Computed values

Q: What does AM05 give for zinc-blende ZnS [F-43m] (at 1.5 GPa)?
A: The volume per atom is 19.3 Å³ per atom.
Experimentally, ZnS (F-43m) at ambient pressure has a volume of 20.51 Å³/atom (diffraction).

Q: What does r2SCAN+rVV10 give for AcGaO3 [R3m]?
A: The volume per atom is 15.2 Å³ per atom.

Task: estimate the PBE result for La2RuAl3 [R-3m].
Answer: volume per atom 21.0 Å³ per atom

Q: What does rev-vdW-DF2 give for SnBrF3 [I4mm]?
A: The volume per atom is 21.6 Å³ per atom.

Q: What does PBE give for NaCuO [I4/mmm] (+3% uniaxial strain along [100])?
A: The volume per atom is 15.9 Å³ per atom.
Experimentally, unstrained NaCuO (I4/mmm) has a volume of 15.27 Å³/atom (diffraction).

Q: What does PET-OMat-S (machine-learned potential) give for c-BAs (at 4 GPa)?
A: The volume per atom is 13.6 Å³ per atom.
Experiment gives BAs (F-43m) at ambient pressure a volume of 13.63 Å³/atom (diffraction).

Task: estimate the PBEsol result for cubic WC.
Answer: volume per atom 10.3 Å³ per atom
As measured, WC (P-6m2) has a volume of 10.32 Å³/atom (diffraction).

Task: estimate the r2SCAN+rVV10 result for Cu3O4 [Pm-3n].
Answer: volume per atom 10.2 Å³ per atom

Task: estimate the PET-OMAD-S (machine-learned potential) result for BaMg3S4 [Pm-3m].
Answer: volume per atom 22.4 Å³ per atom

Task: estimate the PBE result for Mg3Bi2 [C2/m].
Answer: volume per atom 28.5 Å³ per atom

Q: What does r²SCAN give for HfNbN2 [P-6m2]?
A: The volume per atom is 11.1 Å³ per atom.

Q: What does r²SCAN give for YHf4N5 [P6_3/mmc]?
A: The volume per atom is 12.2 Å³ per atom.